DFT results

DFT-HSE06 predicts that C11H10CuN4O5 (P-1) has a computed direct gap E$_g$^dir of 3.69 eV.
DFT-HSE06 gives KSb2 (C2/m) a computed direct gap E$_g$^dir of 1.05 eV, a computed band gap with SOC of 0.65 eV and a computed smallest direct gap including spin–orbit coupling (SOC) of 1.00 eV.
DFT-HSE06 predicts that Zn$_2$CrWO$_6$ (No. 14) has a computed direct gap E$_g$^dir of 1.36 eV.
DFT-HSE06 gives Rb2Sc2US6 (C2/m) a computed direct gap E$_g$^dir of 2.65 eV.
DFT-HSE06 gives BaYAuTe$_3$ (No. 63) a computed direct gap E$_g$^dir of 1.48 eV and a computed band gap with SOC of 0.97 eV.
DFT-HSE06 gives CuC$_{10}$N$_2$H$_8$Br$_4$ (No. 2) a computed direct gap E$_g$^dir of 3.19 eV.
DFT-HSE06 gives CsTlSeO3 (P-3m1) a computed direct gap E$_g$^dir of 3.87 eV, a computed band gap with SOC of 3.59 eV and a computed smallest direct gap including spin–orbit coupling (SOC) of 3.62 eV.
r²SCAN+U predicts that ordered Mg$_{0.5}$Cd$_{0.5}$NpO$_4$ (No. 65) has a computed direct gap E$_g$^dir of 2.00 eV and a computed band gap with SOC of 1.64 eV.
DFT-HSE06 gives Li6CoOF6 (C2/m) a computed direct gap E$_g$^dir of 4.15 eV.
HSEsol predicts that ZnSi$_3$P$_2$ (No. 119) has a computed direct gap E$_g$^dir of 0.63 eV and a mass density of 3.06 g/cc.
DFT-HSE06 gives KTl$_2$Np$_3$O$_{12}$ (No. 166) a computed direct gap E$_g$^dir of 2.29 eV, a computed band gap with SOC of 1.98 eV and a computed smallest direct gap including spin–orbit coupling (SOC) of 1.98 eV.
DFT-HSE06 predicts that AgCd$_2$GaSe$_4$ (No. 121) has a computed direct gap E$_g$^dir of 1.44 eV and a computed band gap with SOC of 1.38 eV. Experiment gives AgCd2GaSe4 (phase not stated) a band gap of 1.74 eV (77 K, approximate value). Experiment gives AgCd2GaSe4 (Pmn21) a band gap of 1.7 eV (293 K, optical absorption edge).
DFT-HSE06 predicts that dirubidium uranium hexafluoride (Immm, no. 71) has a computed direct gap E$_g$^dir of 3.53 eV.
DFT-HSE06 gives Cs$_3$AsSe$_4$ (No. 62) a computed direct gap E$_g$^dir of 2.46 eV and a computed band gap with SOC of 2.43 eV.
DFT-r2SCAN predicts that Fr$_4$Be$_3$O$_5$ (No. 15) has a computed direct gap E$_g$^dir of 3.25 eV, a computed band gap with SOC of 3.19 eV and a computed smallest direct gap including spin–orbit coupling (SOC) of 3.25 eV.
DFT-HSE06 predicts that CaAs$_2$O$_6$ (No. 162) has a computed direct gap E$_g$^dir of 6.01 eV and a computed band gap with SOC of 5.71 eV.